First-principles data

* monoclinic Sr<sub>9</sub>Cu<sub>2</sub>Zn<sub>4</sub>O<sub>14</sub> in C2/m, monoclinic, zinc antisite on the strontium site, 4i site at (0.19, 0, 0.73): r2SCAN with HSE06 band edges number of singly occupied orbitals in the +1 charge state 1, number of singly occupied orbitals in the 0 charge state 0.00, number of singly occupied orbitals in the -1 charge state 1, number of singly occupied orbitals in the -2 charge state 0.00
* Ti/ZnO (000-1) stack: r2SCAN interfacial energy -8.96 J m-2
* tetragonal BaMg<sub>2</sub>Hf<sub>2</sub>O<sub>7</sub> in I4/mmm, tetragonal, n-type carriers: r2SCAN+SOC 300 K Seebeck coefficient when doped to 1e+18 carriers per cubic centimeter -531 μV K⁻¹, 300 K Seebeck coefficient when doped to 1e+19 carriers per cubic centimeter -334 μV K⁻¹, 300 K Seebeck coefficient when doped to 1e+20 carriers per cubic centimeter -149 μV K⁻¹, 300 K Seebeck coefficient when doped to 1e+21 carriers per cubic centimeter -41 μV K⁻¹
* MnTeO2 in R-3m: r2SCAN+U computed VBM–CBM gap 0.00 eV
* monoclinic Cs<sub>4</sub>Bi<sub>2</sub>CuCl<sub>12</sub> in C2/m, monoclinic: r2SCAN+rVV10 energy above the ground-state hull 1 meV/atom, cohesive energy (E<sub>coh</sub>) 3.19 eV/atom, calculated density 4.14 g/cm^3, E<sub>form</sub> (SOC) -1.670 eV/atom
* monoclinic Ca<sub>4</sub>AgBi in C2/c, monoclinic: r2SCAN average QTAIM atomic volume of Ca 21.0 Å³, average QTAIM atomic volume of Ag 53.7 Å³, average QTAIM atomic volume of Bi 65.5 Å³
* L10 CoPt, uniaxially strained by +2.4% along [110], zero transverse strain: PBEsol lowest Γ-point phonon frequency excluding acoustic modes (imaginary reported as negative) 144.9 cm^-1
* triclinic distrontium divanadate (Sr<sub>2</sub>V<sub>2</sub>O<sub>7</sub>) in P-1, triclinic: r2SCAN B/G 2.06, longitudinal acoustic velocity 5.53 km/s, transverse sound velocity 3.00 km/s, average speed of sound 3.35 km/s, Debye temperature 410 K, minimum lattice thermal conductivity κ<sub>min</sub> 1.1 W/(m·K)
* monoclinic ZrSe<sub>3</sub> (001) on top of rhombohedral KBrO<sub>3</sub> (11-20): r2SCAN+rVV10 with HSE06 band edges valence band lineup (ZrSe<sub>3</sub> measured from KBrO<sub>3</sub>) 1.45 eV, conduction band lineup (ZrSe<sub>3</sub> measured from KBrO<sub>3</sub>) -2.39 eV
* Pm-3m HoTl(100) on C2/m Ni3Sn4(001): r2SCAN+rVV10 ideal work of separation (W<sub>sep</sub>) 2.82 J m-2, minimum interfacial distance 2.47 Å, work function difference (HoTl minus Ni<sub>3</sub>Sn<sub>4</sub>) -1.03 eV
* triclinic BaY<sub>2</sub>Si<sub>2</sub>O<sub>7</sub>F<sub>2</sub> in P-1, triclinic, substitutional aluminum on the silicon site, 2i site at (0.27, 0.93, 0.22): r2SCAN with HSE06 band edges (remark: further charges may be stable) number of singly occupied orbitals in the 0 charge state 1, number of singly occupied orbitals in the -1 charge state 0.00
* triclinic PdAgAu<sub>4</sub> in P-1, triclinic: r2SCAN average QTAIM atomic volume of Pd 15.5 Å³, average QTAIM atomic volume of Ag 15.3 Å³, average QTAIM atomic volume of Au 17.9 Å³
* monoclinic Ta<sub>2</sub>Se<sub>3</sub> in P2<sub>1</sub>/m, monoclinic: r2SCAN electron occupation of the 5d subshell per tantalum atom 4.0, normalized first moment of the occupied Ta 5d projected density of states about E<sub>F</sub> -3.06 eV, electron occupation of the 4p subshell per selenium atom 4.4, normalized first moment of the occupied Se 4p projected density of states about E<sub>F</sub> -4.23 eV
* amorphous Si<sub>0.93</sub>Al<sub>0.07</sub>O<sub>0.094</sub>N<sub>1.247</sub>: r2SCAN+rVV10 (remark: a learned potential made the glass) average Born effective charge of Al 2.80 e, average Born effective charge of N -2.44 e, average Born effective charge of O -2.06 e, average Born effective charge of Si 3.28 e
* orthorhombic Hf<sub>4</sub>AuZn in Cmmm, orthorhombic: MACE-MPA-0 (machine-learned potential) lowest Γ-point phonon frequency excluding acoustic modes (imaginary reported as negative) 55.97 cm^-1
* rhombohedral Y<sub>4</sub>RhIr<sub>2</sub> in R-3m, rhombohedral: r2SCAN computed E<sub>g</sub> (with SOC) 0.00 eV
* monoclinic Cu<sub>3</sub>CoAl<sub>2</sub>O<sub>6</sub> in C2/m, monoclinic: r2SCAN net magnetization 0.00 Bohr magnetons per atom
* monoclinic MgZn<sub>2</sub>Se<sub>3</sub> in Cc, monoclinic, substitutional lithium on the magnesium site, growth conditions giving the lowest defect formation energy: r2SCAN with HSE06 band edges (remark: further charges may be stable) E<sub>f</sub>(q = +1, E<sub>F</sub> = E<sub>VBM</sub>) 1.34 eV, E<sub>f</sub>(q = 0, E<sub>F</sub> = E<sub>VBM</sub>) 0.93 eV, E<sub>f</sub>(q = -1, E<sub>F</sub> = E<sub>VBM</sub>) 1.43 eV
* orthorhombic bismuth metasilicate in Cmc2<sub>1</sub>, orthorhombic, oxygen interstitial, growth conditions giving the lowest defect formation energy: r2SCAN with HSE06 band edges (remark: further charges may be stable) energy of defect formation with the Fermi level at the gap centre 1.94 eV
* Rh5Ge3 in Pbam: r2SCAN modulus of rigidity 61 GPa, elastic modulus 165 GPa
* RbTiO(PO4) in Pna21, C on O's site, site 4a at 0.11 0.81 0.53: r2SCAN with HSE06 band edges ZPL energy for hole capture by the +1 charge state 2.89 eV, lattice relaxation energy for hole capture by the +1 charge state 1.27 eV, mean phonon energy E<sub>ph</sub> for capture of a hole by the +1 charge state 92 meV, PL peak position for radiative hole capture by the +1 charge state 1.62 eV, emission bandwidth at 300 K for hole capture by a center of charge +1 0.83 eV
* cubic strontium dinitrate (Sr(NO<sub>3</sub>)<sub>2</sub>) in Pa-3, cubic, neutral oxygen vacancy, O-rich: r2SCAN energy of formation 1.40 eV
* NiAs-type titanium monosulphide: PBEsol volume 14.3 Å^3/atom; vs lab value: volume 15.18 Å³/atom (diffraction)
* Pb2(IO3)(PO4) in P21/c: r2SCAN EFG tensor eigenvalue V<sub>zz</sub> for P 1.07 ×10²¹ V/m², EFG asymmetry (P) 0.73, EFG tensor eigenvalue V<sub>zz</sub> for I -55.9 ×10²¹ V/m², EFG asymmetry (I) 0.10, I quadrupolar coupling constant C<sub>Q</sub> (absolute value) 930 MHz, position of the highest-frequency peak in the iodine NQR spectrum 278 MHz